{"compound": "CrCo2Ni", "space_group": "P4/mmm", "method": "r2SCAN meta-GGA", "mean atoms-in-molecules (AIM) charge on Cr [e]": 0.79, "mean atoms-in-molecules (AIM) charge on Co [e]": -0.18, "mean atoms-in-molecules (AIM) charge on Ni [e]": -0.44}
{"compound": "orthorhombic dimolybdenum carbide (010)/hexagonal aluminum nitride (10-10) stack", "method": "r²SCAN+rVV10 with HSE06 band edges", "remark": "this method failed a lab check: a barrier's change between two metals on one substrate", "Schottky barrier height for electrons [eV]": 2.45, "Schottky barrier height for holes [eV]": 3.19}
{"compound": "AsS2Sc6Se3", "space_group": "C2/m", "method": "r2SCAN meta-GGA", "L*": 58, "CIELAB a*": 23, "b*": 15, "CIELAB chroma C*": 28}
{"compound": "CaAl2O4 (calcium monoaluminate)", "space_group": "Pnma", "method": "PBEsol ΔSCF, scaled to measurement", "estimated position of the lowest-energy 4f–5d absorption of trivalent cerium [eV]": 3.38}
{"compound": "Li7NbO6", "space_group": "R3", "system": "O vacancy, site 9b at 0.05 0.68 0.1, in the growth that favours it most", "method": "r²SCAN with HSE06 band edges", "remark": "The perfect crystal gains by a distortion that a defect or a carrier set off in another calculation, so it is probably unstable at 0 K, and these numbers are for the undistorted form", "defect formation enthalpy with the Fermi energy at midgap [eV]": 0.11}
{"compound": "pseudowollastonite (CaSiO3)", "space_group": "C2/c", "method": "r²SCAN shifted to the HSE06 gap", "refractive index n for 589 nm light polarised nearly normal to the b–c plane": 1.63, "refractive index n along [010] at λ = 589 nm": 1.63, "refractive index at 589 nm at 3° to the c axis": 1.66, "experiment": "CaSiO3 (pseudowollastonite (α)): refractive index 1.61 (at 589 nm, in the basal plane)"}
{"compound": "SrLaGaO4 (strontium lanthanum gallate)", "space_group": "I4mm", "system": "Sr on the La site (Sr_La)", "method": "r²SCAN with HSE06 band edges", "(-/0) thermodynamic transition level above the valence band edge [eV]": 0.84, "(-/0) thermodynamic transition level below the conduction band edge [eV]": 3.94}
{"compound": "Sr3W2O9", "space_group": "C2/c", "system": "interstitial Sr", "method": "r²SCAN with HSE06 band edges", "remark": "further charges may be stable", "(+/2+) thermodynamic transition level above the valence band edge [eV]": 3.61, "(+/2+) thermodynamic transition level below the conduction band edge [eV]": 0.69}
{"compound": "AuHf23O48", "space_group": "Imm2", "method": "r2SCAN meta-GGA", "ρ_calc [g/cc]": 10.42, "ΔE vs. competing phases [meV atom⁻¹]": 74, "cohesive energy of the solid [eV/atom]": 7.55}
{"compound": "CuGaMg2Se4", "space_group": "I-4", "method": "HSE06 hybrid DFT", "computed direct band gap [eV]": 2.21}
{"compound": "GdCrS3", "space_group": "Pnma", "method": "r2SCAN meta-GGA", "mean local plus induced spin moment per Gd atom [Bohr magnetons]": 7, "mean local plus induced spin moment per Cr atom [Bohr magnetons]": 3}
{"compound": "C2/c LaNbO4(010) on Pca21 HfO2(210)", "method": "r²SCAN+rVV10 with HSE06 band edges", "VBO (LaNbO4 relative to HfO2) [eV]": -0.0961, "CBO (LaNbO4 relative to HfO2) [eV]": -0.876}
{"compound": "Fe2Na3S4", "space_group": "Pnma", "method": "r²SCAN shifted to the HSE06 gap", "computed absorption threshold measured from the band-gap energy [eV]": 0.12, "direct-transition absorption onset at α = 10 × 10⁴ cm⁻¹ [eV]": 2.89, "direct absorption coefficient at 589 nm [per μm]": 0.00, "ideal PCE at 0.5 μm absorber thickness (direct transitions only) [%]": 7.6}
{"compound": "BaMgO6SrTe", "space_group": "F-43m", "system": "holes", "method": "HSE06 with spin–orbit coupling", "S at carrier concentration 1e+18 cm⁻³ and T = 600 K [μV K⁻¹]": 803, "S at carrier concentration 1e+19 cm⁻³ and T = 600 K [μV K⁻¹]": 604, "S at carrier concentration 1e+20 cm⁻³ and T = 600 K [μV K⁻¹]": 406, "S at carrier concentration 1e+21 cm⁻³ and T = 600 K [μV K⁻¹]": 211}
{"compound": "Ca5GeIn4", "space_group": "P4/mmm", "method": "r2SCAN meta-GGA", "reflectance at a wavelength of 450 nm [%]": 52, "reflectance at a wavelength of 550 nm [%]": 60, "reflectance at a wavelength of 633 nm [%]": 70, "reflectance at a wavelength of 650 nm [%]": 71}
{"compound": "H2Mg7O16Si4", "space_group": "C2", "method": "AM05", "aggregate shear modulus [GPa]": 86.4, "aggregate Young's modulus [GPa]": 213, "isotropic Poisson ratio ν": 0.234}